First-principles data

fluorite-type SrCl$_{2}$ / PET-OMat-S (machine-learned potential) / volume 29.1 Å3/atom [expt.: volume = 28.30 Å³/atom (diffraction)]
magnesium chromium nitride MgCrN$_{2}$ (space group P6$_{3}$/mmc) / PET-OMat-S (machine-learned potential) / volume 8.6 Å3/atom
rubidium magnesium plutonium chloride RbMg$_{2}$PuCl$_{8}$ (space group P$\bar{1}$) / r2SCAN+rVV10 / volume 28.2 Å3/atom
KNiOF$_{2}$ (space group P4$_{2}$/mmc) / r2SCAN meta-GGA / volume 12.3 Å3/atom
Pd$_{3}$AgAu$_{2}$ intermetallic (space group Cmmm) / r2SCAN meta-GGA / volume 16.1 Å3/atom
HfZr3O8 (space group Pm) / r2SCAN meta-GGA / volume 10.1 Å3/atom
Sr3Fe2O5 (space group Immm) / r2SCAN meta-GGA / volume 14.4 Å3/atom
ordered PtSe$_{0.125}$S$_{0.875}$ (space group P1), +0.8% uniaxial strain along [010] / r2SCAN meta-GGA / volume 17.6 Å3/atom
cesium rubidium mercury telluride CsRbHgTe (space group P4$_{2}$22) / HSE06 hybrid DFT / volume 44.0 Å3/atom
Sr$_{2}$CuAl intermetallic (space group R3m) / r2SCAN+rVV10 / volume 34.0 Å3/atom
face-centered cubic Ag / GGA-PBEsol / volume 16.7 Å3/atom [expt.: volume = 17.05 Å³/atom (293 K, diffraction)]
ordered Al$_{0.25}$Ga$_{0.75}$N (space group Pmm2) / SevenNet-0 (machine-learned potential) / volume 11.4 Å3/atom
Tl$_{3}$OCl (space group P6$_{3}$/mmc) / r2SCAN+rVV10 / volume 25.4 Å3/atom
Be$_{4}$Mg$_{2}$SeTe$_{5}$ (space group Cm), at 2 GPa / PET-MAD-S 1.6 (machine-learned potential) / volume 24.1 Å3/atom
Sr6SeTeS4 (space group C2, monoclinic) / GGA-PBEsol / volume 28.8 Å3/atom
YIr2Sn (space group I4/mmm) / GGA-PBEsol / volume 17.8 Å3/atom
TaNb$_{2}$Mo$_{4}$ intermetallic (space group R3m) / GGA-PBEsol / volume 16.7 Å3/atom
Hf3Zr2ScCoBi2 (space group Ama2) / r2SCAN+rVV10 / volume 21.4 Å3/atom
C14H11NO3 (space group P21) / r2SCAN+rVV10 / volume 9.9 Å3/atom
lanthanum iron silicide La$_{2}$FeSi (space group R3m) / r2SCAN+rVV10 / volume 28.2 Å3/atom
Sr4CuAuSb2 (space group P4/mmm) / HSE06 hybrid DFT / volume 30.7 Å3/atom
RuMn intermetallic (space group P4/mmm) / rMS-RPBEl / volume 12.7 Å3/atom
TiGaN2 (space group P4/mmm) / rSCAN / volume 9.6 Å3/atom
SiP (space group P$\bar{3}$m1) / r2SCAN+rVV10 / volume 20.7 Å3/atom [expt.: SiP (Cmc21): volume = 20.64 Å³/atom (293 K, diffraction)]
antifluorite K$_{2}$IrBr$_{6}$ / r2SCAN+rVV10 / volume 29.2 Å3/atom
strontium aluminum antimonide Sr$_{3}$Al$_{2}$Sb$_{4}$ (space group C2/m) / r2SCAN+rVV10 / volume 31.4 Å3/atom
Mg2HgCd2S5 (space group I-4m2), at 1.5 GPa / rev-vdW-DF2 / volume 24.4 Å3/atom
C$_{4}$H$_{8}$Br$_{2}$O$_{2}$Zn (space group P2$_{1}$/c) / r2SCAN+rVV10 / volume 11.8 Å3/atom [expt.: volume = 12.25 Å³/atom (150 K, diffraction)]
silver indium aluminum oxide Ag$_{2}$InAlO$_{4}$ (space group P$\bar{3}$m1) / r2SCANh / volume 12.7 Å3/atom
ordered Ga$_{0.2}$Al$_{0.8}$P (space group I$\bar{4}$), -0.8% biaxial strain in the (001) plane / r2SCAN meta-GGA / volume 20.3 Å3/atom
SnGeBi$_{4}$Te$_{8}$ (space group P2/m) / rVV10 / volume 34.8 Å3/atom
La$_{2}$CoRh$_{2}$Ni intermetallic (space group C2/m), -0.8% uniaxial strain along [010] / r2SCAN meta-GGA / volume 17.3 Å3/atom